Ca2Ti2SnSiO10 (C2)
functional: HSE06
formation energy from the elements: -2.84 eV per atom

RhSbAs (P2_1/c)
functional: HSE06 with spin–orbit coupling
undoped electrical conductivity over relaxation time along the third principal axis at 300 K: 1.6e-05 ×10¹⁸ per Ω m s
undoped electrical conductivity over relaxation time along the third principal axis at 600 K: 0.019 ×10¹⁸ per Ω m s
undoped electrical conductivity over relaxation time along the third principal axis at 900 K: 0.32 ×10¹⁸ per Ω m s

Ba5Bi2OSe (P4/mmm), Sb at the Se position, 1 in 4
functional: WC
calculated widest gap in the density of states around E_F: 0.790 eV
calculated energy gap between occupied and unoccupied states: 0.000 eV

CuAlCOCl4 (P-1)
functional: r2SCAN+rVV10
bulk modulus: 12 GPa

Pt8Ga2Si (C2/m)
functional: r2SCAN
Si 3p electron count per atom (filled states): 2.7
centre of gravity of the occupied Si 3p states with respect to the Fermi energy: -5.48 eV

Ba3ScNbO6Br (P4/nmm)
functional: r2SCAN+rVV10
modulus of rigidity (G): 49 GPa
Young's modulus: 123 GPa

Rb3Ti2Cl9 (Cmc2_1)
functional: r2SCAN+U+rVV10 and HSE06
remark: has imaginary modes
highest longitudinal-optic (LO) polar mode frequency: 390 1/cm

InGa2AlS6 (C2/c)
functional: r2SCAN with spin–orbit coupling
intrinsic thermopower at 900 K: -721 μV K⁻¹

Ge2SnSi2C3 (P1)
functional: PET-MAD-S 1.6 (machine-learned potential)
formation energy from the elements: 0.44 eV per atom

Bi8Te3(0001) surface (R-3m)
functional: r2SCAN
surface energy: 0.10 J m⁻²

A-type Y2O3 (P-3m1), +0.8% biaxial strain in the (0001) plane
functional: r2SCAN
remark: without LO-TO splitting
highest-frequency Γ mode without LO–TO splitting: 492 1/cm
measured: unstrained Y2O3 (Ia-3): highest zone-centre phonon 592 cm⁻¹ (powder, Raman)

Sc3In2Se6 (C2/m)
functional: r2SCAN+rVV10
ρλ along the worst axis: 65.0 ×10⁻¹⁶ Ω m²

GaAl6P3As4 (P-1), neutral P-on-As antisite (next to 5 Al and 1 Ga), 28-atom cell
functional: WC
mean density of states in a window of roughly ±0.4 eV centred on E_F: 0.362 states/eV per atom

Ba3FeTa2O9 (C2/m)
functional: r2SCAN+U
total magnetic moment per atom: 0.00 μ_B/atom

Sn4TeSe2S (P2/m)
functional: r2SCAN+rVV10
remark: has imaginary modes
most negative phonon frequency: -84 1/cm

LiZnPSe4 (I-4)
functional: r2SCAN+rVV10
in-plane (ab) electron effective mass: 1.1 m₀
electron effective mass along the c axis: 0.80 m₀